{"compound": "C5H11N2O5P", "space_group": "No. 2", "method": "r²SCAN+rVV10", "gap slope with pressure [meV/GPa]": -58.7, "computed gap slope with log volume [eV]": 1.10, "computed least direct gap slope with log volume [eV]": 0.95, "hydrostatic bulk modulus [GPa]": 18.7}
{"compound": "ZrO2(001) (baddeleyite structure) covered by Na(110)", "method": "r²SCAN+rVV10", "remark": "this method failed a lab check: a work of adhesion's change between two substrates", "work of separation [J/m²]": 0.82, "work of adhesion (at most twice the metal's surface energy) [J/m²]": 0.53, "contact angle [degrees]": 0}
{"compound": "Bi3SbSe2Te4", "space_group": "Pm", "system": "+2% biaxial strain in the (010) plane", "method": "HSE06+D3", "volume [Å³ per atom]": 33.2}
{"compound": "C2/m TaAs2(20-1) on R-3m SrNiF6(10-10)", "method": "r²SCAN+rVV10", "remark": "this method failed a lab check: work of separation", "work of separation [J/m²]": 1.44}
{"compound": "GaNbMoO7", "space_group": "No. 2", "method": "r²SCAN+rVV10", "formation energy [eV per atom]": -2.40}
{"compound": "Ca2Pd2In", "space_group": "No. 15", "system": "(101) surface plane", "method": "r2SCAN", "work function [eV]": 3.44}
{"compound": "Y2PdGe", "space_group": "No. 38", "method": "PBEsol", "remark": "without LO-TO splitting", "highest zone-center phonon [cm⁻¹]": 197}
{"compound": "barium aluminate", "space_group": "No. 182", "system": "+0.75% strain applied along the [1-100] axis", "experimental value": "unstrained BaAl2O4 (P6322): volume = 14.88 Å³/atom (diffraction)", "method": "PBEsol", "volume [Å³ per atom]": 14.8}
{"compound": "Rb2AgAuBr6", "space_group": "No. 139", "method": "r²SCAN+rVV10 shifted to the HSE06 gap", "refractive index at 589 nm (across c)": 1.37, "refractive index at 589 nm (along c)": 3.09}
{"compound": "RbNa2SbO4", "space_group": "I-42m", "method": "HSE06", "computed band gap [eV]": 4.48}
{"compound": "Ba3Np2O7", "space_group": "No. 139", "method": "r2SCAN", "hole mass (in the ab plane) [m_e]": 3.0, "hole mass (along c) [m_e]": 11}
{"compound": "V2GaC", "space_group": "No. 160", "method": "r2SCAN", "interband ε2 (3 eV)": 17, "interband ε2 (5 eV)": 16}
{"compound": "ZrNiAl5", "space_group": "No. 123", "method": "r2SCAN", "absorption of a small sphere in water (400 to 700 nm) [μm²/μm³]": 13, "absorption of a small sphere in water (700 to 1350 nm) [μm²/μm³]": 6.3}
{"compound": "scandium monocarbide", "space_group": "No. 62", "system": "(001) surface plane, Sc-terminated, with 2 C, Sc and Sc beneath", "method": "r2SCAN", "work function [eV]": 3.46}
{"compound": "Ir2Zn3Sn2", "space_group": "No. 194", "method": "r2SCAN", "states at Fermi level with spin-orbit coupling [per eV per atom]": 0.41}
{"compound": "Tl2AgAl3Si3O12", "space_group": "P3", "method": "r2SCAN", "volume [Å³ per atom]": 14.5}